DFT results

NdSbO<sub>4</sub> (neodymium orthoantimonate) (No. 14) was studied in DFT (r2SCAN), where its elastic constant (C11) equals 215 GPa, its elastic constant (C12) equals 99.4 GPa, its elastic constant (C13) equals 89.6 GPa, its elastic constant (C22) equals 303 GPa, its elastic constant (C23) equals 124 GPa and its elastic constant (C33) equals 297 GPa. Within r2SCAN+U+rVV10, Rb₂WBr₅Cl (Fmm2, no. 42) is found to have a hole mass (along b) of 4.5 m_e, a hole mass (along c) of 6.6 m_e and a hole mass (along a) of 11 m_e. Within r2SCAN+rVV10, C14H10Br2Cu2N4 (P21/c) is found to have a theoretical least direct gap of 0.97 eV. ZnFeAlO4 (Imma) was studied in r2SCAN+U, where its net magnetic moment equals 0.00 μB/atom. Within DFT-PBEsol, Cu substituting for Sn in ZnSnSb2 (I-42d) (1 in 8) is found to have a substitution energy of 1.03 eV. RbGe<sub>3</sub>NbO<sub>9</sub> (No. 188) was studied in DFT (r2SCAN), where its mean Bader basin volume (Rb) equals 27.7 Å³, its mean Bader basin volume (Ge) equals 7.9 Å³, its mean Bader basin volume (Nb) equals 8.8 Å³ and its mean Bader basin volume (O) equals 16.9 Å³. Within DFT (r2SCAN), PrRuGe (No. 129) is found to have a mean interband ε2 from 800 to 2500 nm of 22. Within vdW-DF-cx, tetragonal silver indium sulfide is found to have a volume of 24.2 Å³/atom. In experiments on it, the volume is 24.16 Å³/atom (diffraction). Y<sub>6</sub>MgSi<sub>2</sub>S<sub>14</sub> (No. 143) was studied in DFT (r2SCAN), where its mean Bader charge (Y) equals 2.06 e, its mean Bader charge (Mg) equals 1.69 e, its mean Bader charge (Si) equals 2.72 e and its mean Bader charge (S) equals -1.39 e. Within DFT (r2SCAN), CsPuWO6 (Imma) is found to have a nearest neighbours (W–O) of 1.91 Å, a nearest neighbours (Pu–O) of 2.10 Å and a nearest neighbours (Cs–O) of 3.30 Å. Within r2SCAN+rVV10 with HSE06 band edges, F<sub>Se</sub> in CdSe (cadmium selenide) (No. 186) (Wyckoff position 2b at (1/3, 2/3, 0.44), growth conditions that minimize the defect formation energy) is found to have a formation energy with Fermi level in mid gap of 0.64 eV. Within DFT (r2SCAN), HfNi<sub>12</sub>Al<sub>3</sub> (No. 123) is found to have a resistivity times mean free path along worst axis of 34.8 ×10⁻¹⁶ Ω m² and a spin polarisation of current of 12 %. Ba<sub>3</sub>YInS<sub>6</sub> (No. 167) was studied in r2SCAN and r2SCAN+rVV10, where its static dielectric constant equals 14.6. Within hybrid DFT (HSE06), Y<sub>2</sub>Bi<sub>4</sub>S<sub>9</sub> (No. 165) is found to have a theoretical band gap of 2.16 eV. CrAs2 (C2/m) was studied in DFT (r2SCAN), where its volume equals 16.5 Å³/atom. NaAlNpO5 (C2/c) was studied in r2SCAN+U, where its mean Bader basin volume (Na) equals 9.2 Å³, its mean Bader basin volume (Al) equals 3.6 Å³, its mean Bader basin volume (Np) equals 13.9 Å³ and its mean Bader basin volume (O) equals 16.9 Å³.